DFT results

r²SCAN+rVV10 predicts that HgAlS2 (P-1) has a volume per atom of 23 Å³/atom.
r²SCAN gives CsCl-type CoGa a volume per atom of 12 Å³/atom. When it is measured, the volume is 11.92 Å³/atom (diffraction).
GGA-PBEsol predicts that ordered Sc0.6Al0.4N (Immm) has a volume per atom of 10 Å³/atom.
r²SCAN gives Sb2O2BrCl (P-1) a volume per atom of 24 Å³/atom.
r²SCAN+rVV10 gives CuZnTlP4 (I-4m2) a volume per atom of 19 Å³/atom.
r²SCAN predicts that Gd3Pt2AuBi3 (P3m1) has a volume per atom of 26 Å³/atom.
r²SCAN gives TaV4N5 (P-6m2) a volume per atom of 9 Å³/atom.
HSEsol predicts that NaCuZnS2 (P21/m) has a volume per atom of 18 Å³/atom.
r²SCAN predicts that Li3NbO4 (P63mc) has a volume per atom of 11 Å³/atom. When Li3NbO4 (C2/m) is measured, the volume is 9.39 Å³/atom (20 K, diffraction).
r²SCAN gives Li3PdHF2 (R-3m) a volume per atom of 9 Å³/atom.
r²SCAN+U gives LiAgVO4 (Imma) a volume per atom of 12 Å³/atom.
PET-OMAD-S (machine-learned potential) gives pyrite-type OsS2 a volume per atom of 15 Å³/atom. Experiment gives it a volume of 14.79 Å³/atom (diffraction).
r²SCAN predicts that LiZrIn2 (Fm-3m) has a volume per atom of 21 Å³/atom.
r²SCAN predicts that TiB2 (I41/amd) has a volume per atom of 8 Å³/atom. In the lab, TiB2 (P6/mmm) shows a volume of 8.59 Å³/atom (diffraction).
HSE predicts that CsSnI3 (P63) has a volume per atom of 59 Å³/atom. When CsSnI3 (Pnma) is measured, the volume is 43.59 Å³/atom (300 K, diffraction).
HSE predicts that Sr2InTa3O11 (P63/m) has a volume per atom of 12 Å³/atom.
PBE+D3(BJ) gives InS (F-43m) (at 1.5 GPa) a volume per atom of 29 Å³/atom. As measured, InS (Pnnm) at ambient pressure has a volume of 23.29 Å³/atom (diffraction).
r²SCAN gives Mn2SiS4 olivine a volume per atom of 20 Å³/atom. Experimentally, it has a volume of 20.00 Å³/atom (diffraction).
r²SCAN+rVV10 predicts that Cs2KO(NO2) (I4cm) has a volume per atom of 23 Å³/atom.
r²SCAN predicts that KNi2SbTe2 (P63/mmc) has a volume per atom of 24 Å³/atom.
rigid-ion Morse (force field) predicts that ordered Mg0.5Zn0.5O (P4/mmm) (+2.4% biaxial strain in the (110) plane) has a volume per atom of 10 Å³/atom.
r²SCAN gives Ba2InAlO5 (P63/mmc) a volume per atom of 16 Å³/atom. Experimentally, it has a volume of 15.78 Å³/atom (diffraction).
vdW-DF-cx predicts that Zn2P2Se6 (R-3) has a volume per atom of 22 Å³/atom.
r²SCAN+U gives Li5Fe3Si2O10 (P-1) a volume per atom of 8 Å³/atom.
DFT-LDA gives rock-salt RbBr (Fm-3m) a volume per atom of 38 Å³/atom. In experiments on RbBr (Fm-3m), the volume is 40.65 Å³/atom (diffraction).
r²SCAN predicts that YLi2B2C (I4/mmm) has a volume per atom of 13 Å³/atom.
r²SCAN+U predicts that Na2OsVO6 (C2/m) has a volume per atom of 11 Å³/atom.
PET-OMat-S (machine-learned potential) predicts that B1 CaO has a volume per atom of 14 Å³/atom. Experiment gives it a volume of 13.91 Å³/atom (diffraction).
optB86b-vdW gives InOCl (Pmmn) a volume per atom of 20 Å³/atom.
GFN1-xTB (tight binding) gives Cu (Fm-3m) a volume per atom of 14 Å³/atom. When it is measured, the volume is 11.49 Å³/atom (180 K, diffraction).
r²SCAN predicts that Mg3AlP3 (P2/m) has a volume per atom of 22 Å³/atom.
GGA-PBEsol predicts that Co2P (Fm-3m) has a volume per atom of 11 Å³/atom. When Co2P (Pnma) is measured, the volume is 10.92 Å³/atom (diffraction).